Calculated properties

We ran PBEsol0 on triclinic AgCdCuSe$_{2}$SiTe$_{2}$ (space group P1) and found that its bulk modulus B is 58 GPa.
When SrZrF6 (space group Fm-3m) is calculated with r²SCAN, the bulk modulus B is 51 GPa.
We ran r2SCAN+U on Ni2Mn3W(PO4)6 (space group P1) and found that its bulk modulus B is 110 GPa.
When tetragonal Ga$_{8}$RuZr$_{2}$ (space group P4/mmm) is calculated with r²SCAN, the bulk modulus B is 113 GPa.
We ran r2SCAN+rVV10 on trigonal F$_{2}$NRbSr$_{2}$ (space group P$\bar{3}$m1) and found that its bulk modulus B is 53 GPa.
We ran r2SCAN+rVV10 on triclinic C$_{22}$H$_{30}$N$_{2}$O$_{12}$ (space group P$\bar{1}$) and found that its bulk modulus B is 20 GPa.
We ran r²SCAN on NiCd (space group P4/mmm) and found that its bulk modulus B is 131 GPa.
We ran MACE-MPA-0 (machine-learned potential) on trigonal CrN$_{6}$Nb$_{3}$Zr$_{2}$ (space group P3m1) and found that its bulk modulus B is 275 GPa.
When trigonal As$_{4}$La$_{3}$Ni$_{2}$Rh$_{2}$ (space group P$\bar{3}$m1) is calculated with r²SCAN, the bulk modulus B is 111 GPa.
When triclinic CuO$_{7}$P$_{2}$Zn (space group P$\bar{1}$) is calculated with r²SCAN, the bulk modulus B is 126 GPa.
When monoclinic As$_{4}$Ni$_{4}$TiZr$_{2}$ (space group Pm) is calculated with r²SCAN, the bulk modulus B is 146 GPa.
We ran r2SCAN+rVV10 on tetragonal As$_{2}$Mg$_{3}$ (space group I4$_{1}$/acd) and found that its bulk modulus B is 54 GPa.
When rock-salt CaTe (non-spin-polarized) is calculated with r²SCAN, the bulk modulus B is 40 GPa. Experimentally, CaTe (Fm-3m) has a bulk modulus of 42 GPa (powder).
When Ga27As26N (space group F-43m) is calculated with r²SCAN, the bulk modulus B is 74 GPa.
We ran r²SCAN on TiNbSi2Sb2 (space group P4mm) and found that its bulk modulus B is 129 GPa.
When trigonal KS$_{6}$TaU (space group P312) is calculated with r2SCAN+rVV10, the bulk modulus B is 25 GPa.
When Sc2ZrAlC (space group P4/mmm) is calculated with GAM, the bulk modulus B is 121 GPa.
When CuS2 (space group Pa-3) is calculated with r²SCAN, the bulk modulus B is 87 GPa. As measured, it has a bulk modulus of 98.8 GPa (powder, X-ray diffraction to 7 GPa).
We ran SevenNet-l3i5 (machine-learned potential) on orthorhombic MgSe$_{3}$Zn$_{2}$ (space group Cmc2$_{1}$) and found that its bulk modulus B is 52 GPa.
We ran PET-OMAD-S (machine-learned potential) on cubic AgBaBiSr (space group F$\bar{4}$3m) and found that its bulk modulus B is 32 GPa.
We ran r²SCAN on monoclinic Ag$_{2}$IrO$_{4}$ (space group C2/m) and found that its bulk modulus B is 116 GPa.
When SrCaCu2As2 (space group P-3m1) is calculated with PET-OMAD-S (machine-learned potential), the bulk modulus B is 63 GPa.
We ran r²SCAN on orthorhombic CoErSn (space group Pnma) and found that its bulk modulus B is 80 GPa.
When orthorhombic InMg$_{2}$N$_{4}$V (space group Pmn2$_{1}$) is calculated with r²SCAN, the bulk modulus B is 143 GPa.
When tetragonal O$_{5}$Ra$_{4}$Sr (space group I4/m) is calculated with PET-MAD-S 1.6 (machine-learned potential), the bulk modulus B is 62 GPa.
When tetragonal GeRu$_{2}$V$_{2}$ (space group I4/mmm) is calculated with r²SCAN, the bulk modulus B is 244 GPa.
When orthorhombic MgSe$_{3}$Sr$_{2}$ (space group Immm) is calculated with PET-MAD-S 1.6 (machine-learned potential), the bulk modulus B is 50 GPa.
We ran r²SCAN on trigonal Al$_{2}$CaSi$_{2}$ (space group P$\bar{3}$m1) and found that its bulk modulus B is 67 GPa.
We ran r²SCAN on orthorhombic Cd$_{2}$GeK$_{4}$Sn (space group Amm2) and found that its bulk modulus B is 16 GPa.
We ran r²SCAN on tetragonal Ag$_{2}$Ba$_{2}$Sr (space group P4/mbm) and found that its bulk modulus B is 21 GPa.
We ran r²SCAN on Y6WO12 (space group R-3) and found that its bulk modulus B is 156 GPa.
We ran r2SCAN+U on trigonal CrF$_{6}$InV (space group P312) and found that its bulk modulus B is 40 GPa.